First-principles data

crystal	symmetry	system	functional	result	experimental value
CaPdPo	F-43m	-	DFT (r2SCAN)	theoretical density 7.55 g/cm3; E$_{coh}$ 3.83 eV/atom; N(E$_F$) 0.01 per eV per atom	-
Pt$_2$ZrHfSe$_8$	-	sheet	PBE0@PBE	CBM depth below vacuum 4.10 eV	-
Li2CaSiO4	I-42m	-	DFT (r2SCAN)	computed E$_g$^dir 6.73 eV	-
VLiCl$_3$	P$\bar{3}$m1	-	DFT (PBE)	heat of formation -1.14 eV/atom	-
ordered Ga$_{0.5}$Al$_{0.5}$As	P$\bar{4}$m2	fixed GaAlP$_2$ cell	DFT (PBEsol)	mean nearest-neighbour distance 2.362 Å; mean distance between the arsenic site and the 4 closest atoms 2.362 Å	-
Fe3CoAl2	P-3m1	-	DFT (r2SCAN)	magnetic moment per atom 1.33 μB per atom	-
TcOF$_2$	Cc	-	DFT (r2SCAN)	magnetic moment per atom 0.00 μB per atom	-
KMo3S3	P63/m	-	r2SCAN+rVV10	theoretical density 4.85 g/cm3; formation energy with respect to competing phases -81 meV/atom; E$_{coh}$ 4.96 eV/atom	-
LiTlSb2	P4/mmm	-	r2SCAN+rVV10	magnetic moment per atom 0.00 μB per atom	-
Na$_3$N	R$\bar{3}$m	-	DFT (r2SCAN)	magnetic moment per atom 0.00 μB per atom	-
GaIn$_5$PAs$_5$	Cm	-	WC	volume 27.2 Å³/atom	-
SnBaGe$_3$O$_9$	P$\bar{6}$c2	-	r2SCAN+rVV10	volume 15.1 Å³/atom	volume = 15.04 Å³/atom (diffraction)
Ca2PdGe3	P6/mmm	-	DFT (r2SCAN)	volume 21.9 Å³/atom	volume = 21.82 Å³/atom (diffraction)
MoFe$_3$Zn$_2$O$_8$	R$\bar{3}$m	transition: Curie	r2SCAN+U fit to orders, Monte Carlo	Curie temperature from exchange parameters fitted to energies of magnetic configurations 137 K	-
Bi2AlTe2BrCl4	C2/c	-	r2SCAN+D4	exfoliation energy normalised by in-plane area 25.5 meV/Å²; isolated-layer ionization energy IE (work function if metallic) 7.62 eV; net sheet magnetisation of a free-standing layer 0 μB per nm²; computed difference between the minimum direct gap and the fundamental band gap of the freestanding monolayer 0.00 eV; computed E$_g$(monolayer) − E$_g$(bulk) 0.00 eV	-
TiNbMoRh	F-43m	-	SevenNet-0 (machine-learned potential)	longitudinal sound speed in the polycrystalline material 5.262 km s⁻¹; v$_t$ (polycrystal) 1.780 km s⁻¹; Debye temperature Θ$_D$ from the average sound velocity 239.7 K	-
Be$_2$B$_6$N$_7$	R$\bar{3}$m	-	DFT (r2SCAN)	heat of formation -1.12 eV/atom	-
GaPtMg	F$\bar{4}$3m	-	DFT (r2SCAN)	magnetic moment per atom 0.00 μB per atom	-
Na$_2$Cs$_2$SiSe$_4$	Ibam	-	r2SCAN+rVV10	shear modulus 8 GPa; E 21 GPa	-
AgTiVSe4	P2/m	-	r2SCAN+rVV10	theoretical density 5.84 g/cm3; formation energy with respect to competing phases 37 meV/atom; E$_{coh}$ 4.31 eV/atom; N(E$_F$) 0.21 per eV per atom	-
Cu5Pd2O8	C2/m	-	DFT (r2SCAN)	magnetic moment per atom 0.07 μB per atom	-
hexagonal RbMnCl3	P63/mmc	-	hybrid DFT (HSE06)	computed band gap E$_g$ 5.50 eV	-
Hf$_2$SiGeS$_2$	P$\bar{4}$m2	-	DFT (PBEsol)	theoretical density 8.759 g/cm3; mean nearest-neighbour distance 2.598 Å; avg. distance from Si to its 8 NNs 2.646 Å; avg. distance from Ge to its 8 NNs 2.646 Å	-
PbBa$_4$Ra$_4$Ge$_3$	Pm	-	r2SCAN+rVV10	volume 41.4 Å³/atom	-